Computed values

monoclinic Rb3ScSb2Te6 (C2/m, monoclinic) by r²SCAN+rVV10 shifted to the HSE06 gap => refractive index at 589 nm (perpendicular to the ab plane) 3.38, refractive index at 589 nm (along b) 4.06, refractive index at 589 nm (along a) 4.19
monoclinic FePS (P21/c, monoclinic) by r²SCAN shifted to the HSE06 gap => refractive index at 589 nm (along b) 4.06, refractive index at 589 nm (at 10° from c) 4.95, refractive index at 589 nm (nearly perpendicular to the bc plane) 5.08
BaMoO4 (P21/m) by r²SCAN shifted to the HSE06 gap => refractive index at 589 nm (along b) 1.92, refractive index at 589 nm (at 24° from a) 1.95, refractive index at 589 nm (at 15° from c) 2.01
monoclinic KTl2BrF2 (P21/m, monoclinic) by r²SCAN+rVV10 shifted to the HSE06 gap => refractive index at 589 nm (at 32° from c) 2.01, refractive index at 589 nm (along b) 2.07, refractive index at 589 nm (at 48° from a) 2.17
monoclinic Ca2YNbO6 (Pc, monoclinic) by r²SCAN shifted to the HSE06 gap => refractive index at 589 nm (at 12° from c) 2.01, refractive index at 589 nm (along b) 2.05, refractive index at 589 nm (at 22° from a) 2.06
monoclinic RbScTi2O6 (C2/c, monoclinic) by r²SCAN shifted to the HSE06 gap => refractive index at 589 nm (at 32° from c) 1.85, refractive index at 589 nm (along b) 1.90, refractive index at 589 nm (at 54° from a) 1.92
Fr2GeB4O9 (C2) by r²SCAN shifted to the HSE06 gap => refractive index at 589 nm (along b) 1.63, refractive index at 589 nm (nearly perpendicular to the bc plane) 1.64, refractive index at 589 nm (at 3° from c) 1.66
CaSn(BO3)2 (R-3) by r²SCAN shifted to the HSE06 gap => refractive index at 589 nm (across c) 1.77, refractive index at 589 nm (along c) 1.69 [lab value: refractive index = 1.778 (nordenskiöldine, at 589 nm, in the basal plane), refractive index = 1.66 (at 589 nm, along c, mineral optical data)]
monoclinic SrAgO2 (C2/m, monoclinic) by r²SCAN shifted to the HSE06 gap => refractive index at 589 nm (along b) 3.90, refractive index at 589 nm (at 9° from c) 2.17, refractive index at 589 nm (nearly perpendicular to the bc plane) 2.88
Rb2MnP4O12 (P21/c) by r²SCAN+U shifted to the HSE06 gap => refractive index at 589 nm (nearly perpendicular to the ab plane) 1.56, refractive index at 589 nm (at 9° from a) 1.57, refractive index at 589 nm (along b) 1.58
pyroxene-type iron metagermanate by r²SCAN+U shifted to the HSE06 gap => refractive index at 589 nm (at 37° from a) 1.95, refractive index at 589 nm (along b) 1.96, refractive index at 589 nm (at 49° from c) 2.00
C14H14Cu2I2N4 (C2/c) by r²SCAN+rVV10 shifted to the HSE06 gap => refractive index at 589 nm (nearly perpendicular to the bc plane) 1.95, refractive index at 589 nm (along b) 2.52, refractive index at 589 nm (at 8° from c) 2.80
monoclinic C8H5BrN4 (P21/c, monoclinic) by r²SCAN+rVV10 shifted to the HSE06 gap => refractive index at 589 nm (at 59° from c) 1.63, refractive index at 589 nm (at 29° from a) 1.94, refractive index at 589 nm (along b) 2.22
monoclinic Cs2LaPrSe4 (P2/m, monoclinic) by r²SCAN+rVV10 shifted to the HSE06 gap => refractive index at 589 nm (perpendicular to the ab plane) 2.33, refractive index at 589 nm (along a) 2.46, refractive index at 589 nm (along b) 2.46
K3Er2ScSe6 (C2/m) by r²SCAN+rVV10 shifted to the HSE06 gap => refractive index at 589 nm (perpendicular to the ab plane) 2.34, refractive index at 589 nm (along b) 2.53, refractive index at 589 nm (along a) 2.53
orthorhombic Cs2LiCaCl5 (Cmc21, orthorhombic) by r²SCAN+rVV10 shifted to the HSE06 gap => refractive index at 589 nm (along a) 1.64, refractive index at 589 nm (along b) 1.64, refractive index at 589 nm (along c) 1.63
Mg2HgTe3 (Cc) by r²SCAN+rVV10 shifted to the HSE06 gap => refractive index at 589 nm (along b) 2.99, refractive index at 589 nm (at 9° from a) 2.99, refractive index at 589 nm (nearly perpendicular to the ab plane) 3.09
orthorhombic BaSrGa4O8 (Imm2, orthorhombic) by r²SCAN shifted to the HSE06 gap => refractive index at 589 nm (along a) 1.77, refractive index at 589 nm (along b) 1.80, refractive index at 589 nm (along c) 1.79
monoclinic Cs4U3Si4O17 (Cm, monoclinic) by r²SCAN+U shifted to the HSE06 gap => refractive index at 589 nm (along b) 1.72, refractive index at 589 nm (perpendicular to the bc plane) 1.76, refractive index at 589 nm (along c) 1.91
monoclinic Tl2OsCl4F2 (C2/m, monoclinic) by r²SCAN+rVV10 shifted to the HSE06 gap => refractive index at 589 nm (at 48° from c) 2.06, refractive index at 589 nm (along b) 2.24, refractive index at 589 nm (at 39° from a) 2.44
KBr2F (P4/mmm) by r²SCAN+rVV10 shifted to the HSE06 gap => refractive index at 589 nm (across c) 1.57, refractive index at 589 nm (along c) 2.55
monoclinic PbNi3(P2O7)2 (P21/c, monoclinic) by r²SCAN+U shifted to the HSE06 gap => refractive index at 589 nm (along b) 1.79, refractive index at 589 nm (at 36° from a) 1.79, refractive index at 589 nm (at 14° from c) 1.81
triclinic C12H13NO6 (P-1, triclinic) by r²SCAN+rVV10 shifted to the HSE06 gap => refractive index at 589 nm (at 46° from b) 1.50, refractive index at 589 nm (at 38° from a) 1.83, refractive index at 589 nm (at 43° from c) 1.94
monoclinic NaLiCuH3 (P21/m, monoclinic) by r²SCAN shifted to the HSE06 gap => refractive index at 589 nm (at 28° from a) 1.87, refractive index at 589 nm (at 41° from c) 2.07, refractive index at 589 nm (along b) 2.29
BaPt2Se3 (P41212) by r²SCAN+rVV10 shifted to the HSE06 gap => refractive index at 589 nm (across c) 3.04, refractive index at 589 nm (along c) 3.72
orthorhombic BaTa2O6 (barium metatantalate) (Pmma, orthorhombic) by r²SCAN shifted to the HSE06 gap => refractive index at 589 nm (along a) 2.04, refractive index at 589 nm (along b) 2.21, refractive index at 589 nm (along c) 2.12
orthorhombic TlIn2GaSe4 (I222, orthorhombic) by r²SCAN shifted to the HSE06 gap + SOC => refractive index at 589 nm (along a) 3.72, refractive index at 589 nm (along b) 3.75, refractive index at 589 nm (along c) 3.70
Cs2TbYS4 (P-3m1) by r²SCAN+rVV10 shifted to the HSE06 gap => refractive index at 589 nm (across c) 2.29, refractive index at 589 nm (along c) 2.23
sulfoapatite Ba10(PO4)6S by r²SCAN shifted to the HSE06 gap => refractive index at 589 nm (across c) 1.75, refractive index at 589 nm (along c) 1.76
trigonal Bi2Ge2Se5 (P-3m1, trigonal) by r²SCAN shifted to the HSE06 gap + SOC => refractive index at 589 nm (across c) 5.43, refractive index at 589 nm (along c) 5.61
orthorhombic KBi3O4Br2 (Amm2, orthorhombic) by r²SCAN shifted to the HSE06 gap => refractive index at 589 nm (along a) 2.32, refractive index at 589 nm (along b) 2.33, refractive index at 589 nm (along c) 2.16
trigonal CaPtGeO6 (P-31c, trigonal) by r²SCAN shifted to the HSE06 gap => refractive index at 589 nm (across c) 1.63, refractive index at 589 nm (along c) 0.92